DFT results

NbTaC2 (P-4m2, no. 115) | PBEsol | lowest zone-center optical phonon frequency (negative if imaginary): 128.2 cm-1 | phonon contribution to the basal-plane electrical resistivity at 300 K: 20.19 uOhm cm | phonon-limited electrical resistivity ρc at 300 K: 21.50 uOhm cm | e-ph coupling constant: 0.611 | average distance an electron travels between collisions at 300 K: 5.543 nm
rock-salt hafnium(IV) carbide (Fm-3m, no. 225), +1.5% uniaxial strain along [001] | PET-OMAD-S (machine-learned potential) | lowest zone-center optical phonon frequency (negative if imaginary): 348.5 cm-1
hexagonal InGaO3 (P63/mmc), +1.6% uniaxial strain along [0001], other dimensions held | PET-OMat-S (machine-learned potential) | lowest zone-center optical phonon frequency (negative if imaginary): 79.44 cm-1
AlScLa2N4 (R3m, no. 160) | PET-OMat-S (machine-learned potential) | lowest zone-center optical phonon frequency (negative if imaginary): -59.66 cm-1
W4Ge3Si5 (Cm, no. 8) | PET-MAD-S 1.6 (machine-learned potential) | lowest zone-center optical phonon frequency (negative if imaginary): 109.5 cm-1
WVHfC2 (R3m, no. 160) | PET-OMat-S (machine-learned potential) | lowest zone-center optical phonon frequency (negative if imaginary): 94.41 cm-1
AlB2-type yttrium diboride | r2SCAN | lowest zone-center optical phonon frequency (negative if imaginary): 351.7 cm-1 | phonon contribution to the basal-plane electrical resistivity at 300 K: 14.17 uOhm cm | phonon-limited electrical resistivity ρc at 300 K: 15.66 uOhm cm | e-ph coupling constant: 0.414 | average distance an electron travels between collisions at 300 K: 9.725 nm [measured: resistivity 39 μΩ cm (AlB2 type, single crystal, in the basal plane), resistivity 39 μΩ cm (300 K)]
ZnBeS2 (P3m1, no. 156) | SevenNet-0 (machine-learned potential) | lowest zone-center optical phonon frequency (negative if imaginary): 113.0 cm-1
WVSi (F-43m, no. 216) | PET-OMat-S (machine-learned potential) | lowest zone-center optical phonon frequency (negative if imaginary): 171.2 cm-1
wurtzite BP (P63mc) | PBEsol | lowest zone-center optical phonon frequency (negative if imaginary): 209.6 cm-1 | orientation-averaged phonon thermal conductivity at 300 K: 435.8 W/m-K | lattice thermal conductivity perpendicular to the c axis at 300 K: 465.7 W/m-K | κL,c(300 K): 376.0 W/m-K | isotopically pure lattice thermal conductivity κ_pure at 300 K, averaged over x, y and z: 475.7 W/m-K [measured: BP (F-43m): thermal conductivity 350 W/(m K) (300 K); BP (cubic, F-43m): thermal conductivity 500 W/(m K) (298 K)]
InScAl2N4 (P3m1) | PET-MAD-S 1.6 (machine-learned potential) | lowest zone-center optical phonon frequency (negative if imaginary): 88.51 cm-1
TaTi2ZrN4 (P4mm, no. 99) | r2SCAN | lowest zone-center optical phonon frequency (negative if imaginary): 125.2 cm-1